r²SCAN+rVV10 gives a (010)-oriented surface of orthorhombic ZnScInSe3 in Cmcm (a half layer of In termination above 2 Se, from the bulk band edges) a surface electron affinity of 3.14 eV. r²SCAN+SOC gives hole carriers in cubic LiAlGe in F-43m (remark: The undoped crystal's own electrons and holes change the coefficient by 10 μV/K or more up to 10¹⁸ per cm³ at 300 K, up to 10¹⁹ at 600 K and up to 10²⁰ at 900 K, and the second set's often at heavier doping and lower temperature too. Those values hang on the gap, and on giving electrons and holes the same relaxation time. r2SCAN usually makes a gap too narrow. HSE06 gives these bands a gap of 0.35 eV) a maximum power factor divided by relaxation time at 300 K with a Seebeck coefficient magnitude of at least 100 μV/K of 11 ×10¹⁰ W/(m K² s). r²SCAN+U gives cubic Ba2PuZrO6 in Fm-3m a distance to the convex hull of 24 meV per atom and a calculated density of 7.32 g/cc. PBEsol+DMFT gives W2MnRu3 in P4/mmm (remark: not the ground state) a maximum long-time d-shell magnetic moment in the paramagnetic phase of 1.312 μ_B, a maximum short-time (τ = 0) d-shell moment of 2.431 μ_B and a quasiparticle mass enhancement of 1.685. DFT (r2SCAN) gives a (011)-oriented surface of orthorhombic LiLa2HO3 in Immm (a half layer of LiH termination above O) a displacement of surface lithium atoms away from the middle of the slab of 0.03 angstrom and a displacement of surface hydrogen atoms away from the middle of the slab of 0.34 angstrom. r²SCAN with HSE06's shift gives a-Hf0.6Si0.35Mg0.05O1.95 (remark: a learned potential made the glass) a calculated Tauc optical gap of 5.759 eV and a RI at 633 nm of 1.867. r²SCAN+U and HSE06 predicts that AlCrF5 in Immm (remark: has imaginary modes) has a maximum polar LO phonon wavenumber of 798 1/cm. hybrid DFT (HSE06) gives a Rh_Ti center in amorphous titanium-oxygen (33.3 at.% Ti and 66.7 at.% O) (mean over sites) (remark: this method missed its lab check; a learned potential made the glass) a vertical charge transition level above the VBM, charge +1 to 0 of 2.57 eV, an energy separation from the vertical +1 → 0 level up to the conduction band edge of 1.67 eV, a vertical charge transition level above the VBM, charge 0 to +1 of 0.44 eV, an energy separation from the vertical 0 → +1 level up to the conduction band edge of 3.80 eV, a vertical charge transition level above the VBM, charge 0 to -1 of 2.83 eV and an energy separation from the vertical 0 → -1 level up to the conduction band edge of 1.41 eV. DFT (r2SCAN) gives monoclinic Na3HfV2Se6 in C2/m an absolute value of eQV_zz/h at the vanadium nucleus of 5.73 MHz and a position of the highest-frequency peak in the vanadium NQR spectrum of 1.18 MHz. HSE06+SOC gives electron transport in triclinic Y4Hf3O12 in P-1 a highest power factor normalised by the relaxation time at 300 K of 4.8 ×10¹⁰ W/(m K² s), a highest power factor normalised by the relaxation time at 600 K of 8.8 ×10¹⁰ W/(m K² s) and a highest power factor normalised by the relaxation time at 900 K of 11 ×10¹⁰ W/(m K² s). hybrid DFT (HSE06) predicts that cubic RhAsSe in P2_13 has a calculated minimum direct energy gap of 1.95 eV and a calculated SOC-corrected band gap of 1.48 eV. r²SCAN+rVV10 gives orthorhombic Ta3S2(010)/tetragonal CdZnTe2(100) [zincblende (110)] (remark: this method failed a lab check: work of separation) a work of separation of 0.363 J m-2. hybrid DFT (HSE06) predicts that orthorhombic CaNpZr2O8 in Cmmm has a calculated minimum direct energy gap of 3.66 eV. r²SCAN+SOC gives NbNi9In2 in P4/mmm a spin-only saturation magnetization μ₀M_s of 0.06 T. DFT (r2SCAN) predicts that orthorhombic Ca3Pd5In6 in Pmmn has a calculated VBM–CBM gap of 0.00 eV. DFT (r2SCAN) predicts that hexagonal Hf4AlC2Bi in P-6m2 has an average QTAIM charge of Hf of 1.59 e, an average QTAIM charge of Al of -0.90 e, an average QTAIM charge of C of -2.28 e and an average QTAIM charge of Bi of -0.91 e. r²SCAN+rVV10 gives monoclinic BaAu2SbAs in P2_1/m a density of states at the Fermi level with spin-orbit coupling of 0.38 per eV per atom. PET-OMat-S (machine-learned potential) predicts that rhombohedral Cr3Te4 in R-3 has a modulus of rigidity (Hill average) of 17.46 GPa, a VRH Young's modulus of 45.69 GPa, a C11 of 67.34 GPa, a C12 of 27.33 GPa, a C13 of 29.28 GPa and a C33 of 53.25 GPa. DFT (r2SCAN) predicts that monoclinic Sr2ThLi2Se5 in C2/m (remark: without LO-TO splitting) has a highest Γ-point phonon frequency of 373 1/cm. PBE0@PBE gives demicheleite-(I) (bismuth sulfoiodide) in Pnma a calculated E_g^dir of 3.173 eV. In experiments on it, the smallest direct gap is 1.63 eV (room-temperature photoluminescence peak). r²SCAN+rVV10 predicts that ZnIn2SnO6 in R3 (-1.2% uniaxial strain along [0001]) has a V/N of 11.9 Å³ per atom. hybrid DFT (HSE06) gives a (010)-oriented surface of orthorhombic Bi2CoO3(SO4) in Pbcm (BiO termination above 2 O, from the bulk band edges) a surface electron affinity of 1.88 eV. DFT (r2SCAN) predicts that tetragonal Hf2Ni2Cu in P4/mbm has a 400–700 nm absorption cross section per volume of a sphere in water in the small-particle limit of 15 μm²/μm³ and a 700–1350 nm absorption cross section per volume of a sphere in water in the small-particle limit of 6.0 μm²/μm³. r²SCAN+rVV10 with dielectric-dependent hybrid r²SCAN band edges predicts that tetragonal InGaAs2(001) [zincblende (100)] grown on cubic InAs(100), lattice match 4 (remark: not checked against measurements) has a valence band step from InAs to InGaAs2 of 0.07 eV and a conduction band step from InAs to InGaAs2 of 0.37 eV.